DFT results

Rb2SiSe2S [C2/m]
functional: r2SCAN+rVV10
volume: 31.6 Å^3/atom

HfTaNbC3 [P3m1], under biaxial strain of +2.4% in the (11-20) plane
functional: PBEsol
volume: 11.8 Å^3/atom

Ti8CoAg3 [P4/mmm]
functional: r²SCAN
volume: 16.4 Å^3/atom

ScZr3Fe2Al6 [R3m]
functional: r²SCAN
volume: 17.0 Å^3/atom

Y6TaO12 [R-3]
functional: r²SCAN
volume: 13.5 Å^3/atom

Mg2SSe [R-3m]
functional: r²SCAN
volume: 18.9 Å^3/atom

Li3UN3 [I4mm]
functional: HSE06
volume: 11.9 Å^3/atom

Ga4N3P [P3m1]
functional: GFN1-xTB (tight binding)
volume: 15.6 Å^3/atom

pyrite-type SnO2
functional: r²SCAN
volume: 11.1 Å^3/atom
expt.: SnO2 (P42/mnm): volume = 11.92 Å³/atom (diffraction)

HfTa4Nb2 [Ama2]
functional: r²SCAN
volume: 18.9 Å^3/atom

Ti8Al4CN3 [P-3m1]
functional: r²SCAN
volume: 13.3 Å^3/atom

Cs2PuI5Cl [Cm]
functional: r2SCAN+U
volume: 46.5 Å^3/atom

NbMoPt6 [P-6m2]
functional: r²SCAN
volume: 15.5 Å^3/atom

Heusler TiCo2Al [Fm-3m], under uniaxial strain of +1% in the [001] direction
functional: LDA
volume: 11.6 Å^3/atom

Au4CuIn4 [I-42m]
functional: HSEsol
volume: 19.8 Å^3/atom

SrGeN2 [P21/c]
functional: r²SCAN
volume: 15.2 Å^3/atom

Rb3Nb2AsSe11 [Cc]
functional: r2SCAN0
volume: 30.4 Å^3/atom
expt.: volume = 29.12 Å³/atom (diffraction)

B20 CoSi [P213], +3% uniaxial strain along [111]
functional: MACE-MPA-0 (machine-learned potential)
volume: 10.9 Å^3/atom

SrCo2O3 [Cmmm]
functional: PBEsol
volume: 12.7 Å^3/atom

BeTe [P-3m1]
functional: PET-OMAD-S+D3(BJ) (machine-learned potential)
volume: 21.4 Å^3/atom

YScGe [P-62m]
functional: r²SCAN
volume: 23.1 Å^3/atom

ferruccite (NaBF4) [Cmcm]
functional: r2SCAN+D4
volume: 11.5 Å^3/atom
expt.: volume = 12.11 Å³/atom (diffraction)

Pd2Se [Pnma]
functional: r²SCAN
volume: 16.6 Å^3/atom

NdGaO3 [Pnma]
functional: vdW-DF2
volume: 12.7 Å^3/atom
expt.: volume = 11.44 Å³/atom (diffraction)